Calculated properties

r2SCAN+U run on VOF2 (space group P1) finished: m*_DOS (electrons) = 6.9 m₀, CB effective density of states at room temperature = 4.6e+20 cm^-3, energy distance to the next-lowest conduction band with the same spin orientation = 0.03 eV, absolute energy difference between the majority- and minority-spin conduction band edges = 0.33 eV, effective mass of holes = 6.1 m₀, valence band DOS mass = 7.3 m₀
r2SCAN meta-GGA run on Li3Ru2O6 (space group C2/m) finished: m*_DOS (electrons) = 9.4 m₀, CB effective density of states at room temperature = 7.3e+20 cm^-3, energy distance to the next-lowest conduction band with the same spin orientation = 0.05 eV, effective mass of holes = 5.4 m₀, valence band DOS mass = 13 m₀, effective density of states in the valence band at room temperature = 1.2e+21 cm^-3
r2SCAN+rVV10 run on C16H38Cl2CuN6O8 (space group P-1, #2) finished: m*_DOS (electrons) = 11 m₀, CB effective density of states at room temperature = 8.9e+20 cm^-3, energy distance to the next-lowest conduction band with the same spin orientation = 3.02 eV, absolute energy difference between the majority- and minority-spin conduction band edges = 3.03 eV, valence band DOS mass = 11 m₀, effective density of states in the valence band at room temperature = 9.7e+20 cm^-3
r2SCAN meta-GGA run on sodium scandium tetrafluoride (NaScF4) (space group P3_1, #144) finished: m*_DOS (electrons) = 12 m₀, CB effective density of states at room temperature = 9.9e+20 cm^-3, energy difference between the first and second conduction bands = 0.00 eV, effective mass of holes = 32 m₀, valence band DOS mass = 22 m₀, effective density of states in the valence band at room temperature = 2.6e+21 cm^-3
r2SCAN+rVV10 run on K3ICl2 (space group P-3m1, #164) finished: m*_DOS (electrons) = 0.42 m₀, CB effective density of states at room temperature = 6.9e+18 cm^-3, energy difference between the first and second conduction bands = 1.41 eV, effective mass of holes = 2.4 m₀, valence band DOS mass = 5.2 m₀, effective density of states in the valence band at room temperature = 3e+20 cm^-3
r2SCAN+rVV10 run on ordered Cs0.5Rb0.5SnBi (space group P3m1, #156) finished: m*_DOS (electrons) = 0.37 m₀, CB effective density of states at room temperature = 5.6e+18 cm^-3, energy difference between the first and second conduction bands = 0.30 eV, effective mass of holes = 0.19 m₀, valence band DOS mass = 0.65 m₀, effective density of states in the valence band at room temperature = 1.3e+19 cm^-3
r2SCAN+rVV10 run on Rb4Ce3BiS8 (space group R-3m, #166) finished: m*_DOS (electrons) = 3.5 m₀, CB effective density of states at room temperature = 1.6e+20 cm^-3, energy distance to the next-lowest conduction band with the same spin orientation = 0.00 eV, absolute energy difference between the majority- and minority-spin conduction band edges = 0.07 eV, valence band DOS mass = 19 m₀, effective density of states in the valence band at room temperature = 2.1e+21 cm^-3
r2SCAN+U+rVV10 run on TlFeCl3 (space group C2/c) finished: m*_DOS (electrons) = 12 m₀, CB effective density of states at room temperature = 1e+21 cm^-3, energy distance to the next-lowest conduction band with the same spin orientation = 0.11 eV, valence band DOS mass = 18 m₀, effective density of states in the valence band at room temperature = 2e+21 cm^-3, E(VB) − E(VB−1) in the spin channel of the valence-band maximum = 0.40 eV
r2SCAN+rVV10 run on Cs2Na2NpS4 (space group C2/m) finished: m*_DOS (electrons) = 7.6 m₀, CB effective density of states at room temperature = 5.2e+20 cm^-3, energy distance to the next-lowest conduction band with the same spin orientation = 0.02 eV, effective mass of holes = 4.9 m₀, valence band DOS mass = 5.0 m₀, effective density of states in the valence band at room temperature = 2.8e+20 cm^-3
r2SCAN+rVV10 run on CsPrGeI6 (space group P312, #149) finished: m*_DOS (electrons) = 3.0 m₀, CB effective density of states at room temperature = 1.3e+20 cm^-3, energy difference between the first and second conduction bands = 0.21 eV, effective mass of holes = 3.9 m₀, valence band DOS mass = 4.5 m₀, effective density of states in the valence band at room temperature = 2.4e+20 cm^-3
r2SCAN+rVV10 run on KErTe2 (space group R-3m, #166) finished: m*_DOS (electrons) = 1.4 m₀, CB effective density of states at room temperature = 4e+19 cm^-3, energy difference between the first and second conduction bands = 1.91 eV, effective mass of holes = 0.50 m₀, valence band DOS mass = 1.0 m₀, effective density of states in the valence band at room temperature = 2.5e+19 cm^-3
r2SCAN+rVV10 run on RbSCl3 (space group P-1, #2) finished: m*_DOS (electrons) = 8.9 m₀, CB effective density of states at room temperature = 6.6e+20 cm^-3, energy difference between the first and second conduction bands = 0.12 eV, effective mass of holes = 3.5 m₀, valence band DOS mass = 3.3 m₀, effective density of states in the valence band at room temperature = 1.5e+20 cm^-3
r2SCAN+rVV10 run on K2NaInP2 (space group Ibam) finished: m*_DOS (electrons) = 0.20 m₀, CB effective density of states at room temperature = 2.2e+18 cm^-3, energy difference between the first and second conduction bands = 0.43 eV, effective mass of holes = 1.4 m₀, valence band DOS mass = 2.9 m₀, effective density of states in the valence band at room temperature = 1.2e+20 cm^-3
r2SCAN+U+rVV10 run on TlIn2TiI6 (space group P1, #1) finished: m*_DOS (electrons) = 2.4 m₀, CB effective density of states at room temperature = 9.2e+19 cm^-3, energy distance to the next-lowest conduction band with the same spin orientation = 0.12 eV, absolute energy difference between the majority- and minority-spin conduction band edges = 0.77 eV, effective mass of holes = 3.2 m₀, valence band DOS mass = 3.8 m₀
r2SCAN meta-GGA run on NaRuF5 (space group C2/c, #15) finished: m*_DOS (electrons) = 26 m₀, CB effective density of states at room temperature = 3.3e+21 cm^-3, energy distance to the next-lowest conduction band with the same spin orientation = 0.30 eV, effective mass of holes = 11 m₀, valence band DOS mass = 20 m₀, effective density of states in the valence band at room temperature = 2.3e+21 cm^-3
r2SCAN+rVV10 run on RbIn2NpCl6 (space group R3) finished: m*_DOS (electrons) = 19 m₀, CB effective density of states at room temperature = 2e+21 cm^-3, energy distance to the next-lowest conduction band with the same spin orientation = 0.09 eV, absolute energy difference between the majority- and minority-spin conduction band edges = 0.53 eV, valence band DOS mass = 16 m₀, effective density of states in the valence band at room temperature = 1.6e+21 cm^-3
HSE06 hybrid DFT run on GaV4S8 (space group F-43m) finished: m*_DOS (electrons) = 0.69 m₀, CB effective density of states at room temperature = 1.4e+19 cm^-3, effective mass of holes = 1.3 m₀, valence band DOS mass = 2.7 m₀, effective density of states in the valence band at room temperature = 1.1e+20 cm^-3
r2SCAN+rVV10 run on RbLiAc2S4 (space group Cmcm) finished: m*_DOS (electrons) = 0.81 m₀, CB effective density of states at room temperature = 1.8e+19 cm^-3, energy difference between the first and second conduction bands = 0.00 eV, effective mass of holes = 2.3 m₀, valence band DOS mass = 4.4 m₀, effective density of states in the valence band at room temperature = 2.3e+20 cm^-3
r2SCAN+U run on CaMn(SeO4)2 (space group R-3, #148) finished: m*_DOS (electrons) = 0.30 m₀, CB effective density of states at room temperature = 4.1e+18 cm^-3, energy distance to the next-lowest conduction band with the same spin orientation = 1.52 eV, absolute energy difference between the majority- and minority-spin conduction band edges = 0.24 eV, effective mass of holes = 5.8 m₀, valence band DOS mass = 6.9 m₀
r2SCAN meta-GGA run on K2UO2Se2 (space group C2/m, #12) finished: m*_DOS (electrons) = 26 m₀, CB effective density of states at room temperature = 3.3e+21 cm^-3, energy difference between the first and second conduction bands = 0.00 eV, effective mass of holes = 3.7 m₀, valence band DOS mass = 10 m₀, effective density of states in the valence band at room temperature = 8.3e+20 cm^-3
r2SCAN+rVV10 run on thallium gallium telluride (TlGaTe2) (space group I4/mcm, #140) finished: m*_DOS (electrons) = 0.46 m₀, CB effective density of states at room temperature = 7.9e+18 cm^-3, energy difference between the first and second conduction bands = 0.91 eV, effective mass of holes = 0.47 m₀, valence band DOS mass = 0.78 m₀, effective density of states in the valence band at room temperature = 1.7e+19 cm^-3 [experiment: hole mass 0.73 m_e (Hall effect analysis)]
r2SCAN meta-GGA run on Cs3Bi(AsO4)2 (space group P-3m1, #164) finished: m*_DOS (electrons) = 0.63 m₀, CB effective density of states at room temperature = 1.3e+19 cm^-3, energy difference between the first and second conduction bands = 1.62 eV, effective mass of holes = 1.8 m₀, valence band DOS mass = 2.6 m₀, effective density of states in the valence band at room temperature = 1.1e+20 cm^-3
r2SCAN+rVV10 run on ordered Cs1.5Rb0.5AgAs (space group Pm, #6) finished: m*_DOS (electrons) = 0.51 m₀, CB effective density of states at room temperature = 9e+18 cm^-3, energy difference between the first and second conduction bands = 0.33 eV, effective mass of holes = 2.1 m₀, valence band DOS mass = 2.0 m₀, effective density of states in the valence band at room temperature = 6.9e+19 cm^-3
r2SCAN meta-GGA run on ordered Mg0.5Cd0.5S (space group P3m1, #156) finished: m*_DOS (electrons) = 0.20 m₀, CB effective density of states at room temperature = 2.3e+18 cm^-3, energy difference between the first and second conduction bands = 2.99 eV, effective mass of holes = 2.0 m₀, valence band DOS mass = 3.9 m₀, effective density of states in the valence band at room temperature = 1.9e+20 cm^-3